PET-MAD-S 1.6 (machine-learned potential) predicts that AlB2-type HfB2 in P6/mmm (at 7.5 GPa) has a lowest optical phonon at the zone centre (negative if imaginary) of 456.5 cm⁻¹. r2SCAN+U+rVV10 gives AlMo(OH)6 in R3 a magnetic moment of 0.00 μB per atom. DFT-HSE06 predicts that CsK2Sb in Fm-3m has a theoretical least direct gap of 1.77 eV. Measurements on it find a band gap of 1.0 eV (cubic, p-type photocathode). DFT-PBE predicts that ordered Mg0.5Zn0.5O in Pmn21 (uniaxially strained by +1.5% along [001]) has a lattice constant a of 3.286 Å, a lattice constant b of 5.646 Å, a lattice constant c of 5.320 Å, a density of 4.094 g/cm³, a mean distance to the nearest neighbour of 1.993 Å and a shortest distance from Zn to its first shell of neighbours of 2.000 Å. DFT-r2SCAN predicts that PbS in P4/m has a volume of 29.3 Å³ per atom. As measured, PbS (Fm-3m) has a volume of 26.06 Å³/atom (250 K, diffraction). DFT-r2SCAN predicts that Tm4MgS7 in P63 has a formation energy of -2.23 eV per atom. r2SCAN+U predicts that 1:2 ordered perovskite Ba3CoNb2O9 has a volume of 13.7 Å³ per atom. PBE+D3 gives a sheet of SnCuO2 in P4mm (thickness of 2 layers) a theoretical band gap of 0.00 eV. r2SCAN+rVV10 gives Bi2MnGaO6 in Cm a volume of 12.8 Å³ per atom. DFT-PBEsol gives ordered Ga0.5Sc0.5N in P3m1 (remark: without LO-TO splitting) a highest zone-center phonon of 618 cm⁻¹. DFT-r2SCAN gives Ba3TiNb2O10 in Cmcm a magnetic moment of 0.00 μB per atom. DFT-r2SCAN predicts that the (210) surface of HoTiTaO6 in Pna21 (remark: 4f levels left out) has a surface ionization energy of 6.21 eV. DFT-r2SCAN predicts that LiNiIrGe in F-43m has a volume of 12.0 Å³ per atom. DFT-PBE gives Sr4Te3O in Pm-3m a formation energy of -1.64 eV per atom. PET-OMat predicts that LaRu2Ge2 in I4/mmm has a rise of pressure for each kelvin at fixed volume and 300 K by a learned potential of 3.26 MPa/K. DFT-r2SCAN predicts that TlI3Cl6 in R-3 has a formation energy of -0.43 eV per atom. vdW-DF3-opt2 predicts that ordered Ba0.125Ca0.875BrF in Pmm2 has a density of 4.11 g/cm³ and an energy above competing phases of 19 meV/atom. DFT-PBEsol gives tetragonal BaTiO3 in P4mm a volume of 12.8 Å³ per atom. In the lab, BaTiO3 (P4mm) shows a volume of 12.81 Å³/atom (298 K, diffraction). r2SCAN+rVV10 gives LaBiTe in P4/nmm a density of 8.09 g/cm³, an energy above competing phases of -93 meV/atom, a cohesive energy of 4.53 eV/atom and a states at Fermi level of 0.14 per eV per atom. r2SCAN+rVV10 gives SrCaCr2O4 in P4/mmm a magnetic moment of 0.00 μB per atom. r2SCANh predicts that RbMg8Se8Br in Imm2 has a volume of 28.3 Å³ per atom. PET-OMat-S+D3(BJ) (machine-learned potential) gives a sheet of SrSbSe3 in R-3 (2 layers) a cleavage energy of 0.28 J/m². DFT-PBEsol gives CsK2Au2 in I4/mmm a volume of 37.4 Å³ per atom. DFT-HSE06 gives NbI3Br2 in P-1 a theoretical least direct gap of 1.71 eV. PET-MAD-S 1.6 (machine-learned potential) predicts that ordered In0.25Sc0.25Al0.5N in I-4 has a lowest optical phonon at the zone centre (negative if imaginary) of 192.4 cm⁻¹, a mean lattice thermal conductivity at 300 K of 36.97 W/(m K), a lattice thermal conductivity across the c axis at 300 K of 39.65 W/(m K), a lattice thermal conductivity along the c axis at 300 K of 31.62 W/(m K) and a mean lattice thermal conductivity at 300 K with a single isotope of each element of 37.08 W/(m K). DFT-PBE predicts that FeRu3Ir4 in Cmmm (no spin) has a formation energy of -0.01 eV per atom. DFT-PBEsol gives ThNbB4 in P6/mmm a density of 9.38 g/cm³ and a states at Fermi level of 0.45 per eV per atom. PBE+D3 predicts that CaCdO2 in P4/mmm (remark: doubtful: it includes the strain energy of another functional's geometry) has an energy of mixing from CdO and CaO in the Fm-3m structure of -5.493 meV/atom. DFT-r2SCAN gives ZnHfN2 in P3m1 a magnetic moment of 0.00 μB per atom. rev-vdW-DF2 gives AsI3 in R-3 (pressurized to 2 GPa) a lowest optical phonon at the zone centre (negative if imaginary) of 48.22 cm⁻¹. DFT-HSE06 predicts that ordered Rb0.8K1.2TlCl3 in Immm has a theoretical least direct gap of 4.91 eV and a theoretical band gap with spin-orbit coupling of 4.41 eV. DFT-r2SCAN gives Ba3Pd2Bi2S in P63/mmc a volume of 32.3 Å³ per atom.